Computed values

Compound  Symmetry  Case  Functional  Result  experiment
Ra2MnNbO6  I4/mmm  -  r²SCAN+U  energy above hull 29 meV/atom; density 8.17 g/cm³; formation energy with spin-orbit coupling -2.901 eV/atom  -
(1 0 0) tetragonal AlCu₃Ni₂Pt₈Zn₂ surface  No. 123  -  r2SCAN  surface energy 2.04 J/m²  -
TiNiCo2  P4/mmm  on the lattice of TiRhCo2  PBEsol  magnetic moment 0.44 μB per atom  -
orthorhombic GaNb₁₂Sn₃  No. 47  -  r2SCAN  electrons per atom (filled shells, Sn 5s) 1.2; band centre from the Fermi level (filled shells, Sn 5s) -8.36 eV; electrons per atom (filled shells, Sn 5p) 2.8; band centre from the Fermi level (filled shells, Sn 5p) -3.21 eV  -
monoclinic La₂LiNbO₆  No. 14  -0.5% biaxial strain in the (001) plane  PBEsol  lowest optical phonon at the zone centre (negative if imaginary) 71.23 cm⁻¹; mean electronic relative permittivity 5.041; long-wavelength refractive index (mean over directions) 2.245  -
orthorhombic magnesium gallium oxide  No. 63  -  r²SCAN+D4  lowest optical phonon at the zone centre (negative if imaginary) 56.82 cm⁻¹; mean electronic relative permittivity 3.784; long-wavelength refractive index (mean over directions) 1.945  MgGa2O4 (spinel, Fd-3m): refractive index 2 (single crystal, at 300 nm, ellipsometry)
SrCaMg2  P4/mmm  -  r2SCAN  elastic constant (C11) 31.3 GPa; elastic constant (C12) 20.1 GPa; elastic constant (C13) 18.3 GPa; elastic constant (C33) 34.0 GPa; elastic constant (C44) 23.0 GPa; elastic constant (C66) 25.2 GPa  -
Co2Ni  Cmcm  -  r2SCAN  interband ε2 (0.5 eV) 33; interband ε2 (0.75 eV) 30; interband ε2 (1 eV) 36; interband ε2 (1.25 eV) 42; interband ε2 (1.5 eV) 40; interband ε2 (2 eV) 33  -
trigonal AlCo₃Fe₅Nb₃  No. 156  -  r2SCAN  log moment slope with log volume 1.43; hydrostatic bulk modulus 170 GPa  -
hexagonal CuInSc  No. 194  -  r2SCAN  magnetic moment 0.00 μB per atom  -
Cu3SbSe3  Pnma  on the r2SCAN structure  r²SCANh  calculated least direct gap 1.45 eV  -
monoclinic AuCl₄Rh  No. 15  -  r²SCAN+rVV10  calculated band gap 1.98 eV  -
tetragonal MnPdSc₂  No. 123  -  r²SCAN + spin-orbit coupling  spin magnetisation 0.53 T  -
monoclinic F₅KTc  No. 15  -  r2SCAN  mean Bader charge (K) 0.92 e; mean Bader charge (Tc) 2.44 e; mean Bader charge (F) -0.67 e  -
VMn3C  Pm-3m  double counting: fixed, bands: r2scan, kelvin: 600  r²SCAN+DMFT at 600 K with a fixed double counting, paramagnetic  paramagnet's gap by DMFT 0.0 eV; largest instantaneous local moment along one axis by DMFT 2.21 μB  -
monoclinic Ga₄Y  No. 11  -  r2SCAN  formation energy -0.47 eV per atom  -
rhombohedral Ca₄In₂Zn  No. 166  -  r2SCAN  field gradient Vzz (Zn) 0.36 ×10²¹ V/m²; field gradient's asymmetry (Zn) 0.00; quadrupole coupling size (Zn) 1.08 MHz; highest NQR line (Zn) 0.323 MHz; field gradient Vzz (In) -1.66 ×10²¹ V/m²; field gradient's asymmetry (In) 0.00  -
monoclinic BiLa₅Te₅  No. 12  -  r²SCAN+rVV10  mean Bader charge (La) 1.61 e; mean Bader charge (Bi) -1.62 e; mean Bader charge (Te) -1.28 e  -
Mg(0001) on a Zr(0001) substrate, coincidence cell 3  -  -  r²SCAN+rVV10  work of separation 2.55 J/m²; shortest distance across 3.21 Å; contact potential -0.516 eV  -
cubic BiNb₇  No. 229  -  r2SCAN  density 9.54 g/cm³; energy above competing phases 49 meV/atom; cohesive energy 5.89 eV/atom; states at Fermi level 0.70 per eV per atom  -
Sc3RuGa2Al3  P-62m  -  r2SCAN  elastic constant (C11) 184 GPa; elastic constant (C12) 57.2 GPa; elastic constant (C13) 71.2 GPa; elastic constant (C33) 188 GPa; elastic constant (C44) 88.2 GPa  -
trigonal BaO₆SbTa  No. 163  at 600 K  r2SCAN  median free path (heat carriers) 9.2 nm; median speed (heat carriers) 2.5 km/s; median lifetime (heat carriers) 4.5 ps  -
hexagonal O₁₂Pb₃Si₃Y₂  No. 176  -  r2SCAN  density 6.38 g/cm³; energy above competing phases -25 meV/atom; cohesive energy 6.04 eV/atom  -
tetragonal Ca₂CuN₂Ni  No. 136  double counting: fixed, bands: pbesol, kelvin: 600  PBEsol+DMFT at 600 K with a fixed double counting  magnetic ions' share of the states at the poorer edge of the gap by DMFT, taken as 0 if there is no gap or a wide band sets it 44 %  -
NaLiBeF4  Pnma  -  r2SCAN  rms displacement at 298 K (Na, a) 0.110 Å; rms displacement at 298 K (Na, b) 0.109 Å; rms displacement at 298 K (Na, c) 0.123 Å; rms displacement at 298 K (Li, a) 0.141 Å; rms displacement at 298 K (Li, b) 0.143 Å; rms displacement at 298 K (Li, c) 0.146 Å  -
orthorhombic Al₂Cr₃Ge₄  No. 59  -  r²SCAN+DMFT at 600 K with a fixed double counting, paramagnetic, with an assumed rate for phonons  resistivity at 600 K by DMFT 281 μΩ cm; Seebeck coefficient at 600 K by DMFT -1 μV/K  -
monoclinic As₂La₆SbSe₃  No. 12  -  r²SCAN+rVV10  quadrupole coupling size (As) 8.55 MHz; highest NQR line (As) 4.28 MHz  -
monoclinic S₂Se₃Sr₆Te  No. 12  n-type carriers  r²SCAN + spin-orbit coupling  highest power factor over relaxation time (300 K) 10 ×10¹⁰ W/(m K² s); highest power factor over relaxation time (600 K) 29 ×10¹⁰ W/(m K² s); highest power factor over relaxation time (900 K) 49 ×10¹⁰ W/(m K² s)  -
tetragonal silver tetraiodocadmate  No. 111  -  PET-MAD-S 1.6 (machine-learned potential)  lowest optical phonon at the zone centre (negative if imaginary) 25.62 cm⁻¹  -
monoclinic calcium magnesium disilicate  No. 15  -  r2SCAN  field gradient Vzz (Ca) 2.96 ×10²¹ V/m²; field gradient's asymmetry (Ca) 0.26; quadrupole coupling size (Ca) 2.92 MHz; highest NQR line (Ca) 0.622 MHz; field gradient Vzz (Mg) -3.72 ×10²¹ V/m²; field gradient's asymmetry (Mg) 0.16  field gradient asymmetry 0.75 (for Mg, by magic-angle-spinning NMR, on a powder)
triclinic O₂₄P₆V₇  No. 2  -  HSE06  calculated least direct gap 1.29 eV  -
orthorhombic KMg₂N₄Re  No. 31  -  r²SCAN shifted to the HSE06 gap  onset of direct absorption at 1 per μm 3.76 eV; calculated onset above band gap 0.24 eV; onset of direct absorption at 10 per μm 3.89 eV; direct absorption at 589 nm 0.00 per μm; efficiency of an ideal solar cell 0.5 μm thick by direct absorption 0.3 %  -